Reported measurements

Rb3Y2B3O9 (Pna21, Z = 4, 113 K, diffraction) by measurement -> unit-cell volume 1010 Å³